Simulation summary

Within MACE-MPA-0+D3(BJ) (machine-learned potential), SbSBr (C2/m) (at 4 GPa) is found to have an average volume per atom of 24 Å^3/atom. Experimentally, SbSBr (Pnma) at ambient pressure has a volume of 26.01 Å³/atom (diffraction). Within PET-OMat-S (machine-learned potential), NiCuAl₂ (R3m) is found to have an average volume per atom of 13 Å^3/atom. Within r2SCAN meta-GGA, PdSO4 (C2/c) is found to have an average volume per atom of 14 Å^3/atom. Within GGA-PBEsol, LaSF (P6̄m2) is found to have an average volume per atom of 19 Å^3/atom. When LaSF (P4/nmm) is measured, the volume is 19.09 Å³/atom (diffraction). La₂C₂N₄ClF (Pm) was studied in N12, where its average volume per atom equals 15 Å^3/atom. Within r2SCAN+rVV10, Tl₄OIBr (P2₁/m) is found to have an average volume per atom of 31 Å^3/atom. Li₂CdCrCl₆ (P1) was studied in r2SCAN+U, where its average volume per atom equals 21 Å^3/atom. AlTi₂N₃ (P3̄m1) (no spin) was studied in r2SCAN meta-GGA, where its average volume per atom equals 9 Å^3/atom. ScAgAu₄ (C2/m) was studied in r2SCAN meta-GGA, where its average volume per atom equals 18 Å^3/atom. Within r2SCAN meta-GGA, Si2OS3 (P-4n2) is found to have an average volume per atom of 23 Å^3/atom. Within r2SCAN+rVV10, AlC₃N₅ (Pmmn) is found to have an average volume per atom of 9 Å^3/atom. Within TM, LaPdGe2Si (I4mm) is found to have an average volume per atom of 19 Å^3/atom.